| compound | symmetry | case | theory | electronic heat capacity coefficient γ [mJ/(mol K²)] | measured |
|---|---|---|---|---|---|
| cubic intermetallic CrFe4Rh | No. 216 | +0.75% equibiaxial strain in (001) | PBEsol+DMFT | 133.74 | - |
| PbMoSe4 | P-1 | - | PBEsol+DMFT | 0.948 | - |
| trigonal Nb2SnS6 (niobium tin sulfide) | No. 164 | - | PBEsol+DMFT | 13.887 | - |
| tetragonal intermetallic CoNi2Ga | No. 123 | -3% equibiaxial strain in (001) | PBEsol+DMFT | 40.16 | - |
| tetragonal intermetallic IrCo3CuAl3 | No. 99 | - | PBEsol+DMFT | 86.72 | - |
| monoclinic Y3CoTe (yttrium cobalt telluride) | No. 11 | - | PBEsol+DMFT | 7.350 | - |
| orthorhombic strontium molybdenum trioxide (SrMoO3) | No. 74 | -0.75% strain applied along the [001] axis | PBEsol+DMFT | 6.115 | SrMoO3 (Imma): Sommerfeld coefficient = 7.9 mJ/(mol K²) (roughly, from the heat capacity, on single crystals) |
| rhombohedral Pd3O8 (palladium oxide) | No. 148 | - | PBEsol+DMFT | 19.25 | - |
| D1a WNi4 | - | - | PBEsol+DMFT | 13.700 | - |
| cubic intermetallic NbCuCo4 | No. 216 | - | PBEsol+DMFT | 47.058 | - |
| triclinic NbTiS4 (niobium titanium sulfide) | No. 2 | - | PBEsol+DMFT | 6.582 | - |
| Mg2RhAl | P63/mmc | - | PBEsol+DMFT | 5.652 | - |
| tetragonal intermetallic VFeNiPt | No. 123 | superlattice with 1/1 periodicity | PBEsol+DMFT | 13.548 | - |
| tetragonal Hf4VN4 (hafnium vanadium nitride) | No. 87 | (110) facet, 14.6-Å-thick slab | PBEsol+DMFT | 18.171 | - |
| tetragonal Hf2CrAuC (hafnium chromium gold carbide) | No. 123 | at 4 GPa | PBEsol+DMFT | 13.295 | - |
| monoclinic ScHfTi2C4 (scandium hafnium titanium carbide) | No. 10 | - | PBEsol+DMFT | 5.616 | - |
| beta-chromium heminitride (Cr2N) | - | at 12 GPa | PBEsol+DMFT | 11.592 | - |
| V3Co4Zn | R-3m | on the lattice of Ti3Co4Zn | PBEsol+DMFT | 94.72 | - |
| trigonal TiNi2P2 (titanium nickel phosphide) | No. 164 | - | PBEsol+DMFT | 13.765 | - |
| tetragonal PtNi2Si2 (platinum nickel silicide) | No. 127 | - | PBEsol+DMFT | 2.155 | - |
| hexagonal Hf6VSb2 (hafnium vanadium antimonide) | No. 189 | +5.4% [1-100]/[0001] shear strain | PBEsol+DMFT | 19.143 | - |
| orthorhombic intermetallic MnFe3Co2Ni2 | No. 38 | at 10 GPa | PBEsol+DMFT | 117.12 | - |
| TiSi2-type titanium digermanide (TiGe2) | - | -1% strain applied along the [001] axis | PBEsol+DMFT | 2.697 | - |
| rhombohedral dititanium trisulfide (Ti2S3) | No. 167 | - | PBEsol+DMFT | 11.955 | - |
| tetragonal intermetallic VPt | No. 129 | - | PBEsol+DMFT | 4.708 | - |
| orthorhombic intermetallic Sc6Ru4FeCo | No. 47 | superlattice with 1/1 periodicity | PBEsol+DMFT | 70.13 | - |
| HfTiMo2N4 | C2/m | (010) surface, 4.3 Å film | PBEsol+DMFT | 14.656 | - |
| Mg2Ni3P | P63/mmc | (10-10) surface, 8.5 Å film | PBEsol+DMFT | 6.936 | - |
| La2Pd2Au3 | C2/m | +1.5% biaxial strain in the (010) plane, other dimensions held | PBEsol+DMFT | 6.664 | - |
| 1T-cobalt diselenide (CoSe2) | - | - | PBEsol+DMFT | 4.761 | CoSe2 (phase not stated): Sommerfeld coefficient = 11.01 mJ/(mol K²) (polycrystal) |
| tetragonal TiPd2SiGe | No. 107 | - | PBEsol+DMFT | 8.340 | - |
| NiAg2Cu4 | R3m | at 15 GPa | PBEsol+DMFT | 9.695 | - |